With EAM (force field), we obtain for hexagonal close-packed magnesium (+1.5% (10-10) biaxial strain) a lowest ω_opt(Γ) (< 0 if imaginary) of 107.2 cm-1. With r2SCAN with spin-orbit coupling, we obtain for Bi2O2IBr [P4/nmm, No. 129] a r2SCAN spin splitting at the valence band maximum of 0.000 meV, a Rashba parameter at the VBM (r2SCAN) of 0.00 eV Å, a r2SCAN spin splitting at the conduction band minimum of 0.000 meV, a Rashba coupling strength α_R at the bottom of the conduction band in r2SCAN of 0.00 eV Å and a valence-band-edge valley splitting calculated with r²SCAN of 0.000 meV. With PBE+D3(BJ), we obtain for MgCd2Te3 [I-4m2] a harmonic mean of the directional hole effective masses of 0.248 mₑ. With r2SCANh, we obtain for Cd4Na2S5 [R3m, No. 160] a cell volume per atom of 24.1 Å3/atom. Calculations on Ag2CuAsS4 [Pc] with DFT-r2SCAN yield a net spin moment of 0.00 μ_B/atom. Calculations on GaAl2P2Sb [P3m1] (+2% uniaxial strain along [0001]) with DFT-PBEsol yield a strain energy per atom of 3.559 meV/atom and a uniaxial stress (+ tensile, − compressive) of 2.526 GPa. With DFT-PBEsol, we obtain for zinc-blende InP [F-43m] an elastic stiffness c44 of 42.70 GPa, a ν_VRH of 0.293, an empirical Vickers hardness estimate of 4.837 GPa, a longitudinal sound speed in the polycrystalline material of 4.791 km/s, a S-wave velocity of the polycrystalline material of 2.594 km/s and an elastic Debye temperature θ_D of 293.1 K. Experimentally, it has a C44 of 46 GPa, a Poisson's ratio of 0.369 (zincblende, single crystal, 300 K, stress and transverse strain within {111} plane, from measured elastic constants, ultrasonic wave velocities), a Knoop hardness of 535 kgf/mm² (cubic, 298 K), a longitudinal speed of sound of 5.16 km/s, a transverse speed of sound of 3.1 km/s (zincblende, 300 K) and a Debye temperature of 321 K (zincblende, 300 K). Calculations on AlRh4Mn2Ge [P4/mmm, No. 123] with DFT-r2SCAN yield a crystallographic density D_x of 9.46 g/cc, an E_hull (compound itself excluded from the hull) of -21 meV/atom, a cohesive energy per atom of 5.21 eV per atom and a total DOS at the Fermi energy of 0.14 per eV per atom. With r2SCAN+rVV10, we obtain for Nb3Na2RbO9 [P3c1, No. 158] a cell volume per atom of 12.6 Å3/atom. With DFT-PBEsol, we obtain for frankdicksonite (barium fluoride) an electron effective mass m* of 0.48 mₑ. With r2SCAN+U, we obtain for Ruddlesden–Popper FeSr2O3F a highest magnetic moment on any atom of 3.78 Bohr magnetons, a saturation magnetic polarisation J_s of 0.00 T and a magnetic energy difference ΔE = E_other − E_FM (lowest-energy other order) of -214 meV per magnetic atom. With DFT-PBEsol, we obtain for InScO3 [R3c, No. 161] (at 12 GPa) a total (electronic + ionic) dielectric constant of 14.2. With DFT-HSE06, we obtain for thorium oxycarbonate (ThO(CO3)) [Amm2, No. 38] a net spin moment of 0.00 μ_B/atom. With r2SCAN+rVV10, we obtain for rubidium zirconate (Rb2ZrO3) [Cmcm, No. 63] an electron effective mass m* of 0.47 mₑ. Calculations on In4Au3La [P4/mmm, No. 123] with DFT-r2SCAN yield a crystallographic density D_x of 10.35 g/cc, an E_hull (compound itself excluded from the hull) of 2 meV/atom, a cohesive energy per atom of 3.53 eV per atom and a total DOS at the Fermi energy of 0.42 per eV per atom. With DFT-PBEsol, we obtain for NaCsCl2 [P4/mmm, No. 123] a G_Hill of 8.20 GPa, a Hill-averaged Young's modulus of 21.28 GPa, a maximum zone-centre vibrational frequency of the computational cell of 174.9 cm-1, a ν_VRH of 0.298, a longitudinal sound speed in the polycrystalline material of 3.221 km/s and a S-wave velocity of the polycrystalline material of 1.727 km/s. With DFT-PBEsol, we obtain for SnHfO4 [Cmmm, No. 65] (-0.8% (010) biaxial strain) a total (electronic + ionic) dielectric constant of 16.5. Calculations on B2 cobalt aluminide [Pm-3m, No. 221] (at 15 GPa) with vdW-DF-cx yield a DOS near E_F (about ±0.2 eV) of 0.366 states/eV per atom, an average v_F of 3.491 10⁵ m/s, a ħω_p (directional average) of 4.208 eV and a ⟨ρλ⟩ (orientational average) of 16.43 10⁻¹⁶ Ω m². Calculations on Au2CsF7 [Aea2, No. 41] with DFT-r2SCAN yield a cell volume per atom of 19.0 Å3/atom. With r2SCAN with independent particles and HSE06's gap, at 589 nm, we obtain for Na3SBr [Pm-3m, No. 221] (gap: HSE06, wavelength: 589, thickness: 500) a refractive index n (λ = 589 nm) of 1.75 and a Δn at 589 nm of 0.000. With G0W0 with spin-orbit coupling, we obtain for TlHgN3O6 [R3, No. 146] a calculated electronic band gap of 3.35 eV. Calculations on BeNa2C4 [P42/nmc, No. 137] with DFT-PBEsol yield a crystallographic density D_x of 1.80 g/cc. With DFT-r2SCAN, we obtain for Sn4CaLi4Te7 [P21/m, No. 11] a cell volume per atom of 29.1 Å3/atom. With r2SCAN+rVV10, we obtain for AuCs5SeI2 [P4/nmm, No. 129] a cell volume per atom of 45.5 Å3/atom.